ScAgCuIn (space group F-43m), +1% biaxial strain in the (001) plane by DFT-r2SCAN -> lowest optical phonon frequency at Γ (imaginary shown as negative) 100.5 cm^-1
HfMoAg (space group P4/nmm) by DFT-r2SCAN -> cell volume per atom 18 Å³ per atom
anti-Ruddlesden-Popper Ca<sub>4</sub>Sb<sub>2</sub>O by r2SCAN+rVV10 -> cell volume per atom 25 Å³ per atom; vs experiment: volume = 25.53 Å³/atom (diffraction)
K<sub>2</sub>Sb<sub>2</sub>Se<sub>5</sub> (space group #2) by r2SCAN+rVV10 -> E<sub>hull</sub> 82 meV atom⁻¹, atomisation energy per atom 2.97 eV/atom, calculated density 4.16 g/cc, DFT+SOC formation energy -0.638 eV/atom
orthorhombic BaHo₂CuO₅ (space group Pnma, #62) by RPBE -> static dielectric constant 25; vs experiment: static permittivity = 15.3 (at 10.48 GHz)
Hf<sub>3</sub>MgN<sub>4</sub> (space group #221), Cl interstitial by DFT-r2SCAN (remark: with the framework broken) -> single-atom chlorine binding energy in the host -6.83 eV
In<sub>2</sub>Rh<sub>3</sub>Hf<sub>2</sub> (space group #166) by DFT-r2SCAN -> volume-specific absorption cross-section σ<sub>abs</sub>/V of a small sphere in H₂O (400–700 nm) 13 μm²/μm³, volume-specific absorption cross-section σ<sub>abs</sub>/V of a small sphere in H₂O (700–1350 nm) 6.0 μm²/μm³
AlCu<sub>6</sub>Hf (space group #25) by DFT-r2SCAN -> perceptual lightness L* 79, CIELAB a* (+ red, − green) 1, color parameter b* 3, chroma in the CIE L*a*b* colour space 3
Ba2Au2Bi (space group Immm) by r2SCAN+rVV10 -> ε″ (interband, 3 eV) 7.0, ε″ (interband, 5 eV) 7.1
Sr<sub>6</sub>YScB<sub>6</sub>O<sub>18</sub> (space group #148), n-type conduction by HSE06 + SOC -> (PF/τ)_max (300 K) 7.7 ×10¹⁰ W/(m K² s), (PF/τ)_max (600 K) 12 ×10¹⁰ W/(m K² s), (PF/τ)_max (900 K) 11 ×10¹⁰ W/(m K² s)
AgMg4(AsO4)3 (space group I-42d) by r2SCAN shifted to the HSE06 gap -> ordinary index n<sub>o</sub> at 589 nm (E ⊥ c) 1.79, n<sub>c</sub>(589 nm) 1.75
YKP<sub>4</sub>O<sub>12</sub> (space group #15) by DFT-HSE06 -> theoretical minimum direct energy gap 7.62 eV
RhSrO<sub>6</sub>Br (space group #149) by SevenNet-0+D3(BJ) (machine-learned potential) -> bulk modulus 80 GPa
SnMg<sub>4</sub>Sb (space group #123) by HISS+SOC (remark: doubtful) -> density of electronic states g(E) within roughly 0.2 eV on either side of the Fermi level 0.382 states/eV per atom
ordered K<sub>2</sub>ZnGe<sub>0.5</sub>Si<sub>0.5</sub> (space group #38) by DFT-r2SCAN -> minimum Zn–Si interatomic distance 2.35 angstrom, minimum Zn–Ge interatomic distance 2.40 angstrom, shortest K–K distance 3.50 angstrom
Ti<sub>4</sub>O<sub>7</sub> (space group #1) by DFT-HSE06 -> highest Ti on-site moment magnitude within atom-centered spheres 0.65 μ_B
U<sub>2</sub>LiNaS<sub>5</sub> (space group #87) by DFT-r2SCAN -> magnitude of m<sub>s</sub>(U) with SOC 1.73 μ_B
SnCu<sub>2</sub>Te<sub>3</sub> (space group #44), +2% biaxial strain in the (010) plane by HSE12s (remark: doubtful) -> theoretical minimum vertical band gap 0.355 eV
NaLi3Sn2O6 (space group P1) by DFT (LDA) -> theoretical energy gap 2.2 eV
PdTa<sub>2</sub>Se<sub>2</sub>S<sub>4</sub> (space group #12), hole-type charge carriers by r2SCAN + SOC (remark: The undoped crystal's own electrons and holes change the coefficient by 10 μV/K or more up to 10²⁰ per cm³ at 300 K, up to 10²⁰ at 600 K and up to 10²¹ at 900 K, and the second set's often at heavier doping and lower temperature too. Those values, of which some even have their sign reversed, hang on the overlap, and on giving electrons and holes the same relaxation time. r2SCAN can close a real gap. HSE06 gives these bands no gap) -> (PF/τ)_max (300 K) 0.27 ×10¹⁰ W/(m K² s)
In3Ti2N5 (space group R3m) by DFT-r2SCAN -> calculated density 6.03 g/cc, formation energy ΔE<sub>cp</sub> relative to the most competing phases 77 meV atom⁻¹, atomisation energy per atom 4.82 eV/atom, total DOS at the Fermi energy 0.22 per eV per atom
NiPS<sub>4</sub> (space group #12) by DFT-HSE06 -> theoretical energy gap 0.0 eV
BaNiGa (space group P63/mmc) by MACE-MPA-0 (machine-learned potential) -> bulk modulus 38 GPa
SnZrS<sub>2</sub>Se<sub>2</sub> (space group #8) by HSE06+D3(BJ) (remark: doubtful) -> theoretical minimum vertical band gap 0.974 eV
Sn<sub>2</sub>Se<sub>3</sub> (space group #9) by r2SCAN+rVV10 -> K/G 2.10, longitudinal sound velocity 2.54 km s⁻¹, transverse acoustic velocity 1.37 km s⁻¹, average acoustic velocity 1.53 km s⁻¹, θ<sub>Debye</sub> 144 K, minimum lattice contribution to the thermal conductivity 0.30 W m⁻¹ K⁻¹
C12H14N2OS (space group P-1) by r2SCAN+rVV10 -> elastic stiffness constant C<sub>11</sub> 18.3 GPa, elastic stiffness constant C<sub>12</sub> 8.5 GPa, elastic stiffness constant C<sub>13</sub> 8.9 GPa, elastic stiffness constant C<sub>22</sub> 32.3 GPa, elastic stiffness constant C<sub>23</sub> 8.3 GPa, elastic stiffness constant C<sub>33</sub> 20.7 GPa
Rh<sub>4</sub>Mg<sub>3</sub>Si (space group #139) by DFT-r2SCAN -> Drude plasma energy 5.9 eV, rms Fermi velocity 0.76 ×10⁶ m/s, logarithmic moment ω<sub>ln</sub> of the Eliashberg function 19 meV, Allen–Dynes root-mean-square phonon frequency ω<sub>2</sub> 24 meV, electron-phonon coupling constant λ times mean square phonon energy 87 meV², λ-weighted median phonon energy 18 meV
Sn<sub>2</sub>AuAs<sub>3</sub> (space group #9), n-type conduction by HSE06 + SOC -> maximum power factor divided by relaxation time at 900 K with a Seebeck coefficient magnitude of at least 100 μV/K 49 ×10¹⁰ W/(m K² s)
AgF<sub>3</sub> (space group #182) by DFT-HSE06 -> cell volume per atom 14 Å³ per atom
FeSeS (space group #31) by DFT-r2SCAN -> rms displacement of S along the a axis at 298 K 0.061 angstrom, rms vibrational amplitude of S in the b direction at 298 K 0.060 angstrom, u<sub>rms</sub>,∥c(S, 298 K) 0.058 angstrom
ordered ZnGe<sub>0.5</sub>Si<sub>0.5</sub>Sb<sub>0.5</sub>As<sub>1.5</sub> (space group #1) by DFT-PBEsol -> shear sound speed (polycrystalline) 2.719 km s⁻¹, Debye temperature (elastic) 315.6 K
Al<sub>0.6</sub>La<sub>0.4</sub>O<sub>1.5</sub>/GaN interface by dielectric-dependent PBE0 (remark: a learned potential made the glass) -> theoretical band-gap energy of the gate insulator 6.324 eV